First-principles data

[r²SCAN+U] Ba4NiTa10O30 [C2]: μ_Ni = 1.71 μ_B
[r²SCAN] Ti3Co2Ir [P4/mmm]: μ_Co = 1.52 μ_B, μ_Ir = 0.06 μ_B
[r²SCAN+U] Cu2AsO4 [I41/amd]: μ_Cu = 0.38 μ_B, μ_O = 0.06 μ_B
[r²SCAN+rVV10] NaTlPaCl6 [P-31c]: μ_Pa = 0.93 μ_B
[r²SCAN] Y6IrGe2 [P-62m]: μ_Ge = -0.06 μ_B
[r²SCAN+rVV10] C4H4N2O10V4Zn [Cmcm]: μ_V = 0.41 μ_B
[r²SCAN] CrFeAs [P-62m]: μ_Cr = 3.45 μ_B, μ_Fe = -2.59 μ_B; vs measured: ordered moment 1.11 μB (single crystal, for Cr, 2.5 K, single-crystal neutron diffraction), ordered moment 0.1 μB (hexagonal Fe2P type, powder, for Fe, 4.2 K, Moessbauer spectroscopy)
[r²SCAN] Rh2MnAl [P4/mmm]: μ_Rh = 0.33 μ_B, μ_Mn = 3.79 μ_B, μ_Al = -0.06 μ_B
[r²SCAN+rVV10] CsGdNb6Cl18 [R3]: μ_Gd = 6.94 μ_B
[r²SCAN+U] CoMnCr2O6 [R3]: μ_Co = -2.53 μ_B, μ_Mn = 2.75 μ_B
[r²SCAN] Ca2PbCuF8 [P-1]: μ_Cu = 0.76 μ_B
[r²SCAN] half-Heusler MnPdSb: μ_Mn = 4.18 μ_B, μ_Pd = 0.07 μ_B, μ_Sb = -0.09 μ_B; vs measured: ordered moment 3.95 μB (half-Heusler, for Mn, spin moment only, XMCD sum rules)
[r²SCAN+U] Na2CuNiF7 [Imma]: μ_Cu = 1.18 μ_B, μ_Ni = -1.65 μ_B
[r²SCAN] La3Ni4Ga4 [I-43m]: μ_La = 0.06 μ_B, μ_Ni = 0.25 μ_B
[r²SCAN] TaVFe4 [F-43m]: μ_Ta = -0.56 μ_B, μ_V = -1.94 μ_B, μ_Fe = 2.23 μ_B
[r²SCAN] Ti2Mn3Ge [P63/mmc]: μ_Ti = -0.68 μ_B
[r²SCAN] Lu3Mg2MnS8 [R-3m]: μ_Mn = 3.92 μ_B
[r²SCAN] Na2CrTi2Se6 [P-1]: μ_Cr = 2.89 μ_B, μ_Ti = 0.48 μ_B
[r²SCAN+rVV10] Tl3U2NpSe6 [C2/m]: μ_U = 2.62 μ_B, μ_Np = 3.77 μ_B
[r²SCAN+rVV10] PuBr2 [P-3m1]: μ_Pu = 5.24 μ_B
[r²SCAN] TiPdSb [Pnma]: μ_Ti = 0.88 μ_B, μ_Sb = -0.05 μ_B
[r²SCAN+rVV10] Cs3PaSe3 [C2/m]: μ_Pa = 0.55 μ_B
[r²SCAN+U] Ba2Ti2F11 [P3221]: μ_Ti = 0.37 μ_B
[r²SCAN] Ce5Si3 [P63/mcm]: μ_Si = -0.10 μ_B
[r²SCAN+U] TlBa2PuF8 [I-4m2]: μ_Pu = 4.49 μ_B
[r²SCAN+U] ZnCoMnF6 [P-31c]: μ_Co = -2.64 μ_B, μ_Mn = 4.30 μ_B
[r²SCAN+rVV10] In3NpCl7 [Cm]: μ_Np = 2.90 μ_B
[r²SCAN+rVV10] C22H26Br2CuN2O4 [P-1]: μ_N = 0.05 μ_B, μ_Cu = 0.64 μ_B
[r²SCAN] BaNb2F11 [Ibam]: μ_Nb = 0.24 μ_B
[r²SCAN] Hf4CuC2S [P-6m2]: μ_Cu = 0.07 μ_B
[r²SCAN] CaCo2ZnGe2 [P-3m1]: μ_Co = 0.74 μ_B
[r²SCAN] Rb2BaOsO4 [I-4]: μ_Os = 0.80 μ_B, μ_O = 0.14 μ_B